When Na2MoO2Se2 in C2/c (keeping the Na2MoO2S2 lattice) is calculated with SevenNet-l3i5 (machine-learned potential) (remark: doubtful: it relaxed to a cell whose proportions differ from the given one's by over 8%), the lowest optical-branch frequency at the BZ center (negative for an imaginary mode) is 27.34 1/cm.
We ran rVV10 on SnSTe in P63mc and found that its lowest optical-branch frequency at the BZ center (negative for an imaginary mode) is 25.05 1/cm.
When Bi2O2Se (I4/mmm) is measured, the thermal conductivity is 1 W/(m K) (polycrystal, 295 K, measured total) and the thermal conductivity is 0.92 W/(m K) (single crystal, along c, 300 K, frequency-domain thermoreflectance). When bismuth oxyselenide in I4/mmm is calculated with GGA-PBEsol, the lowest optical-branch frequency at the BZ center (negative for an imaginary mode) is 54.78 1/cm, the lattice thermal conductivity at room temperature, averaged over x, y and z is 2.802 W/m-K, the c-axis lattice thermal conductivity at room temperature is 1.511 W/m-K and the isotopically pure lattice thermal conductivity κ_pure at room temperature, averaged over x, y and z is 2.822 W/m-K.
We ran SevenNet-0 (machine-learned potential) on Cu2CdGeS3Se in Cm and found that its lowest optical-branch frequency at the BZ center (negative for an imaginary mode) is 52.19 1/cm.
We ran HSE on YNi4Ga in Cmmm (keeping the YNi4Si lattice) and found that its lowest optical-branch frequency at the BZ center (negative for an imaginary mode) is 107.8 1/cm.
When Au3Sn6BiSb2 in C2/m (+0.75% uniaxial strain parallel to [001]) is calculated with PET-OMat-S (machine-learned potential), the lowest optical-branch frequency at the BZ center (negative for an imaginary mode) is 45.75 1/cm.
When Nb2AlN in R-3m is calculated with SevenNet-0 (machine-learned potential) (remark: doubtful: it relaxed to a cell whose proportions differ from the given one's by over 8%), the lowest optical-branch frequency at the BZ center (negative for an imaginary mode) is 130.8 1/cm.
When ZrTiSe4 in P2/m is calculated with r2SCAN+rVV10, the lowest optical-branch frequency at the BZ center (negative for an imaginary mode) is -33.51 1/cm.
When GeSc4STe6 in P-3m1 is calculated with r2SCAN+rVV10, the lowest optical-branch frequency at the BZ center (negative for an imaginary mode) is 17.70 1/cm.
We ran HSE06+D3 on HfSeH2 in R-3m (-2% equibiaxial strain in (0001)) and found that its lowest optical-branch frequency at the BZ center (negative for an imaginary mode) is 48.45 1/cm.
When V3Ta2MoC6 in P4mm is calculated with SevenNet-0 (machine-learned potential), the lowest optical-branch frequency at the BZ center (negative for an imaginary mode) is 40.76 1/cm.
We ran r²SCAN on IrRhPt10 in C2/m (+1.5% equibiaxial strain in (001)) and found that its lowest optical-branch frequency at the BZ center (negative for an imaginary mode) is 79.83 1/cm.